First-principles data

| compound | symmetry | system | method | remark | result | measured |
|---|---|---|---|---|---|---|
| orthorhombic Ga4Pd5La2 | Fmmm | - | DFT-r2SCAN | - | calculated energy band gap 0.00 eV | - |
| La2PtZn | P21/m | - | DFT-r2SCAN | - | stiffness matrix element C46 0.3 GPa | - |
| half-Heusler RhTiSb | - | - | r²SCAN+D3(BJ)-ATM | - | hole conductivity effective mass (directional harmonic mean) 0.645 mₑ | - |
| monoclinic Ho2NdRb3Te6 | C2/m | - | r²SCAN+rVV10 | - | m_e* (DOS) 1.3 mₑ; conduction band effective density of states N_c at room temperature 3.9e+19 per cm³; energy separation to the next conduction band 0.21 eV; valence-band hole effective mass 0.53 mₑ; hole density-of-states effective mass 1.0 mₑ; effective density of states at the valence band edge at room temperature 2.6e+19 per cm³ | - |
| hexagonal Co3Si | P63/mmc | under uniaxial strain of +2.4% in the [0001] direction, other dimensions fixed | DFT-PBEsol | - | lowest Γ-point phonon frequency excluding acoustic modes (imaginary reported as negative) 55.38 cm^-1 | - |
| BaGeTeO6 | P-6c2 | - | DD-RSH-CAM with spin-orbit coupling | - | offset of the lowest direct gap above the band gap calculated with DD-RSH-CAM 0.32 eV | - |
| monoclinic La3ONSe2 | C2/m | mobile electrons | HSE06 with spin–orbit coupling | - | maximum power factor per unit relaxation time (PF/τ) at room temperature 6.4 ×10¹⁰ W/(m K² s); maximum power factor per unit relaxation time (PF/τ) at 600 K 19 ×10¹⁰ W/(m K² s); maximum power factor per unit relaxation time (PF/τ) at 900 K 31 ×10¹⁰ W/(m K² s) | - |
| monoclinic SnKSbTe3 | P21/m | Mössbauer signal from 119Sn nuclei | r²SCAN+rVV10 | - | isomeric shift of Sn referred to CaSnO3 or SnO2 2.80 mm/s; ΔE_Q(Sn) 0.79 mm/s; EFG tensor eigenvalue V_zz for Sn -9.53 ×10²¹ V/m²; EFG asymmetry parameter η at the Sn site 0.01 | - |
| orthorhombic NbCoSr4O8 | Cmmm | - | derived from G0W0@HSE06 | - | E_g(G0W0) − E_g(HSE06) 0.40 eV | - |
| Ba2GeS4 | Ama2 | - | r²SCAN+rVV10 | - | energy above the hull (EAH) 50 meV/atom; cohesive energy per atom 4.66 eV/atom; density ρ 3.95 g/cm³ | Ba2GeS4 (orthorhombic, Pnma): density = 4.185 g/cm³ (calculated from X-ray cell) |
| rhombohedral NaTlO2(10-11) grown on orthorhombic SiSe2(100) | - | - | r²SCAN+rVV10 | - | work of separation per unit area 0.20 J/m²; shortest interfacial contact distance 2.79 Å; interfacial dipole shift -0.27 eV | - |
| rhombohedral MnBi2Te4 | R-3m | - | DFT-HSE06 | - | calculated energy band gap 1.14 eV | band gap = 0.17 eV (single crystal, 30 K, infrared interband onset) |
| CeOs4P12 | Im-3 | - | optB88-vdW | - | shear modulus (isotropic average) 118 GPa; isotropic Young's modulus 287 GPa; polycrystalline Poisson's ratio ν 0.215; c11 332 GPa; c12 86.1 GPa; c13 86.1 GPa | - |
| monoclinic AuCs3HCl | P21/m | - | r²SCAN+rVV10 | - | number of electrons in occupied 5p states per Cs atom 6.0; cesium 5p band centre (filled states only, valence band top at zero) -8.24 eV; number of electrons in occupied 5d states per Au atom 10; gold 5d band centre (filled states only, valence band top at zero) -2.09 eV; number of electrons in occupied 1s states per H atom 1.6; hydrogen 1s band centre (filled states only, valence band top at zero) -0.14 eV | - |
| Sc5Ni8B6C7 | I4/mmm | - | DFT-r2SCAN | - | total magnetic moment per atom 0.00 Bohr magnetons per atom | - |
| (110)-oriented tetragonal NiCoFe3 surface | P4mm | film 6.9 angstroms in thickness | DFT-r2SCAN | doubtful: it includes the strain energy of another functional's geometry | surface energy γ 2.36 J/m² | - |
| orthorhombic C2H6ClN5 | P212121 | - | r²SCAN+rVV10 | - | closest H–N contact distance 1.03 Å; closest C–H contact distance 1.08 Å; closest C–N contact distance 1.31 Å; closest H–Cl contact distance 2.26 Å | - |
| Tl2PbNb2O7 | C2/m | - | r²SCAN+rVV10 | - | m_e* (DOS) 2.2 mₑ; conduction band effective density of states N_c at room temperature 8.1e+19 per cm³; energy separation to the next conduction band 0.00 eV; valence-band hole effective mass 0.67 mₑ; hole density-of-states effective mass 1.2 mₑ; effective density of states at the valence band edge at room temperature 3.2e+19 per cm³ | - |
| tetragonal Cs4OI2 | I4/mmm | - | DFT (LDA) | doubtful: it includes the strain energy of another functional's geometry | E_f -1.61 eV/atom | - |
| monoclinic CrLiP2O7 | P21 | - | r²SCAN+U | - | effective density of states at the valence band edge at room temperature 2.1e+20 per cm³; splitting between the top valence band and the next same-spin band 0.00 eV; energy separation between the spin-up and spin-down valence-band maxima 0.83 eV | - |
| triclinic Mg7CaSi8O24 | P1 | - | r²SCAN with spin–orbit coupling | - | valence-band spin-splitting energy 0.00 meV; conduction-electron spin splitting 0.00 meV | - |
| tetragonal Ni2MgY3 | P4/mmm | - | DFT-r2SCAN | - | L* 74; color coordinate a* -1; b* value 2; chroma in the CIE L*a*b* colour space 2 | - |
| monoclinic Co3YO6 | C2/m | - | r²SCAN+U shifted to the HSE06 gap | - | direct optical absorption onset E_onset at 1 μm⁻¹ 4.24 eV; calculated excess of the optical onset over the energy gap 0.08 eV; direct optical absorption onset E_onset at 10 μm⁻¹ 4.37 eV; α_direct at λ = 589 nm 0.00 per μm; limiting efficiency of a 0.5-micrometre-thick solar cell based on the direct absorption spectrum 0.0 % | - |
| orthorhombic Ni2CoFe | Imm2 | cell parameters taken from RuCoNi2 | PBEsol+DMFT | - | maximum PM-phase persistent d-shell moment 2.318 Bohr magnetons; largest equal-time local magnetic moment of any d shell 2.639 Bohr magnetons | - |